MnRb₂SiS₄ (No. 70) by r2SCAN+rVV10 -> energy above hull 1 meV/atom, cohesive energy 4.05 eV/atom, density 2.88 g/cm³
β-UO₆S (No. 14) by r2SCAN -> energy above hull 0.0 meV/atom, cohesive energy 5.55 eV/atom, density 4.89 g/cm³, formation energy with spin-orbit coupling -2.379 eV/atom [measured: formation enthalpy -1845.6 kJ/mol (β, 298.15 K, solution calorimetry); UO6S (phase not stated): density 5.24 g/cm³]
Pt₃Ba₄O₉ (No. 1) by r2SCAN -> energy above hull 0.0 meV/atom, cohesive energy 5.10 eV/atom, density 8.33 g/cm³, formation energy with spin-orbit coupling -1.939 eV/atom
NiAl2Se4 (R-3m) by r2SCAN+rVV10 -> energy above hull 9 meV/atom, cohesive energy 4.12 eV/atom, density 4.52 g/cm³
Sr₂GeBr₆ (No. 14) by r2SCAN+rVV10 -> energy above hull 11 meV/atom, cohesive energy 3.66 eV/atom, density 4.42 g/cm³
C₁₀H₁₂N₂ (No. 9) by r2SCAN+rVV10 -> energy above hull 140 meV/atom, cohesive energy 4.84 eV/atom, density 1.31 g/cm³
ScLuCs₂S₄ (No. 164) by r2SCAN+rVV10 -> energy above hull 4 meV/atom, cohesive energy 4.90 eV/atom, density 4.84 g/cm³
NbRa₂F₈ (No. 8) by r2SCAN -> energy above hull 15 meV/atom, cohesive energy 5.24 eV/atom, density 6.36 g/cm³, formation energy with spin-orbit coupling -3.744 eV/atom
SrAsH (R3m) by r2SCAN -> energy above hull 0.0 meV/atom, cohesive energy 3.21 eV/atom, density 4.05 g/cm³
C₂H₄O₂N₂ (No. 14) by r2SCAN+rVV10 -> energy above hull 232 meV/atom, cohesive energy 4.46 eV/atom, density 1.71 g/cm³
AlNa₃F₆ (No. 14) by r2SCAN -> energy above hull 0.0 meV/atom, cohesive energy 4.61 eV/atom, density 3.02 g/cm³ [measured: density 2.97 g/cm³ (cryolite, monoclinic, specific gravity)]
IrSrLiF₆ (No. 149) by r2SCAN -> energy above hull 41 meV/atom, cohesive energy 4.57 eV/atom, density 5.26 g/cm³, formation energy with spin-orbit coupling -2.827 eV/atom
CdRb₄Sb₂ (No. 166) by r2SCAN+rVV10 -> energy above hull 0.0 meV/atom, cohesive energy 1.99 eV/atom, density 3.40 g/cm³, formation energy with spin-orbit coupling -0.526 eV/atom
C₁₀H₉N₃O₂S₂ (No. 2) by r2SCAN+rVV10 -> energy above hull 275 meV/atom, cohesive energy 4.88 eV/atom, density 1.61 g/cm³
Rb4(O2)Br3 (C2/c) by r2SCAN+rVV10 -> energy above hull 42 meV/atom, cohesive energy 3.11 eV/atom, density 3.39 g/cm³
Ag2HF3 (P-1) by r2SCAN -> energy above hull 38 meV/atom, cohesive energy 3.10 eV/atom, density 6.02 g/cm³
MnZnMg₁₄O₁₆ (No. 47) by r2SCAN+U -> energy above hull 13 meV/atom, density 3.93 g/cm³
C₁₁H₁₆O₂ (No. 4) by r2SCAN+rVV10 -> energy above hull 122 meV/atom, cohesive energy 4.64 eV/atom, density 1.28 g/cm³
C₁₀H₆N₂O₆Re₂ (No. 11) by r2SCAN+rVV10 -> energy above hull 320 meV/atom, cohesive energy 5.52 eV/atom, density 3.17 g/cm³, formation energy with spin-orbit coupling -0.372 eV/atom
Al₂Sr₂SiO₇ (No. 4) by r2SCAN -> energy above hull 0.0 meV/atom, cohesive energy 6.27 eV/atom, density 3.79 g/cm³
C₂₀H₁₈OS (No. 4) by r2SCAN+rVV10 -> energy above hull 160 meV/atom, cohesive energy 5.10 eV/atom, density 1.39 g/cm³
MoPuEu₂O₆ (No. 12) by r2SCAN+U (remark: One compound that might be among its lowest competing phases, Eu4Mo4O11 (from the Materials Project, space group Pbam, with 76 atoms in its primitive cell), went uncalculated, so the energy above the hull may be too low) -> energy above hull 57 meV/atom
Ta₄Bi₅NaO₁₈ (No. 8) by r2SCAN -> energy above hull 0.0 meV/atom, cohesive energy 5.72 eV/atom, density 9.12 g/cm³, formation energy with spin-orbit coupling -2.225 eV/atom
YSrCsCl₆ (No. 149) by r2SCAN+rVV10 -> energy above hull 62 meV/atom, cohesive energy 4.35 eV/atom, density 2.63 g/cm³